DFT results

Nowotny–Juza LiZnAs, at 4 GPa
functional: PET-MAD-S 1.6+D3(BJ) (machine-learned potential)
κ_l,avg (300 K): 11.76 W/mK
lattice thermal conductivity (κ_xx + κ_yy + κ_zz)/3 at 300 K with one isotope per element: 12.08 W/mK

2H-CuGaO2
functional: PET-OMat-S (machine-learned potential)
κ_l,avg (300 K): 17.23 W/mK
in-plane (⊥ c) lattice thermal conductivity at 300 K: 14.92 W/mK
lattice contribution to the c-axis thermal conductivity at 300 K: 21.84 W/mK
lattice thermal conductivity (κ_xx + κ_yy + κ_zz)/3 at 300 K with one isotope per element: 17.45 W/mK

hexagonal Li3P [P63/mmc]
functional: PBEsol
remark: doubtful
κ_l,avg (300 K): 3.277 W/mK
in-plane (⊥ c) lattice thermal conductivity at 300 K: 3.333 W/mK
lattice contribution to the c-axis thermal conductivity at 300 K: 3.166 W/mK
lattice thermal conductivity (κ_xx + κ_yy + κ_zz)/3 at 300 K with one isotope per element: 3.298 W/mK

anatase-type SnO2 [I41/amd]
functional: PET-OMAD-S (machine-learned potential)
κ_l,avg (300 K): 19.30 W/mK
in-plane (⊥ c) lattice thermal conductivity at 300 K: 19.44 W/mK
lattice contribution to the c-axis thermal conductivity at 300 K: 19.01 W/mK
lattice thermal conductivity (κ_xx + κ_yy + κ_zz)/3 at 300 K with one isotope per element: 19.76 W/mK
lab value: SnO2 (P42/mnm): thermal conductivity = 30.3 W/(m K) (ceramic, 311 K, 98% SnO2, bulk density 6.62 g/cm3); SnO2 (rutile, P42/mnm): thermal conductivity = 55 W/(m K) (in the basal plane); SnO2 (tetragonal, P42/mnm): thermal conductivity = 51.4 W/(m K) (single crystal, along c, 298 K, laser flash)

layered LiCoO2 [R-3m], at 6 GPa
functional: PET-MAD-S 1.6 (machine-learned potential)
κ_l,avg (300 K): 37.05 W/mK
in-plane (⊥ c) lattice thermal conductivity at 300 K: 49.65 W/mK
lattice contribution to the c-axis thermal conductivity at 300 K: 11.85 W/mK
lattice thermal conductivity (κ_xx + κ_yy + κ_zz)/3 at 300 K with one isotope per element: 37.82 W/mK
lab value: LiCoO2 (R-3m) at ambient pressure: thermal conductivity = 4 W/(m K) (polycrystal, 280 K, steady-state)

antifluorite Na2Se [Fm-3m], at 1 GPa
functional: PET-OMat-S (machine-learned potential)
κ_l,avg (300 K): 4.660 W/mK
lattice thermal conductivity (κ_xx + κ_yy + κ_zz)/3 at 300 K with one isotope per element: 4.715 W/mK

B1 BaS
functional: PET-OMat-S+D3(BJ) (machine-learned potential)
κ_l,avg (300 K): 7.311 W/mK
lattice thermal conductivity (κ_xx + κ_yy + κ_zz)/3 at 300 K with one isotope per element: 7.358 W/mK

wurtzite CdS [P63mc], at 4 GPa
functional: PET-OMat-S (machine-learned potential)
κ_l,avg (300 K): 9.993 W/mK
in-plane (⊥ c) lattice thermal conductivity at 300 K: 9.405 W/mK
lattice contribution to the c-axis thermal conductivity at 300 K: 11.17 W/mK
lattice thermal conductivity (κ_xx + κ_yy + κ_zz)/3 at 300 K with one isotope per element: 10.44 W/mK
lab value: CdS (P63mc) at ambient pressure: thermal conductivity = 0.16 W/(cm K) (283 K); CdS (greenockite, P63mc) at ambient pressure: thermal conductivity = 14 W/(m K) (in the basal plane); CdS (wurtzite, P63mc) at ambient pressure: thermal conductivity = 0.2 W/(cm K) (along c)

NaTlO2 [R-3m], at 1.5 GPa
functional: PET-OMAD-S (machine-learned potential)
κ_l,avg (300 K): 5.156 W/mK
in-plane (⊥ c) lattice thermal conductivity at 300 K: 5.751 W/mK
lattice contribution to the c-axis thermal conductivity at 300 K: 3.967 W/mK
lattice thermal conductivity (κ_xx + κ_yy + κ_zz)/3 at 300 K with one isotope per element: 5.162 W/mK

CaMg2Bi2 [P-3m1]
functional: PET-OMat-S+D3(BJ) (machine-learned potential)
κ_l,avg (300 K): 3.930 W/mK
in-plane (⊥ c) lattice thermal conductivity at 300 K: 3.779 W/mK
lattice contribution to the c-axis thermal conductivity at 300 K: 4.232 W/mK
lattice thermal conductivity (κ_xx + κ_yy + κ_zz)/3 at 300 K with one isotope per element: 3.943 W/mK
lab value: thermal conductivity = 2.9 W/(m K) (polycrystal, 302 K, less the electrons' part), thermal conductivity = 2.91 W/(m K) (polycrystal, 295 K, less the electrons' part, measured total less Wiedemann-Franz electronic part)

beta-SrCN2 [R-3m], (0001)-plane biaxial strain: -0.8%
functional: PET-OMAD-S (machine-learned potential)
κ_l,avg (300 K): 9.915 W/mK
in-plane (⊥ c) lattice thermal conductivity at 300 K: 9.778 W/mK
lattice contribution to the c-axis thermal conductivity at 300 K: 10.19 W/mK
lattice thermal conductivity (κ_xx + κ_yy + κ_zz)/3 at 300 K with one isotope per element: 9.957 W/mK

YNiSb [F-43m], uniaxial [001] strain of +3%
functional: PET-OMat-S (machine-learned potential)
κ_l,avg (300 K): 6.771 W/mK
in-plane (⊥ c) lattice thermal conductivity at 300 K: 7.221 W/mK
lattice contribution to the c-axis thermal conductivity at 300 K: 5.872 W/mK
lattice thermal conductivity (κ_xx + κ_yy + κ_zz)/3 at 300 K with one isotope per element: 6.926 W/mK
lab value: unstrained YNiSb (F-43m): thermal conductivity = 2.3 W/(m K) (300 K, lattice part)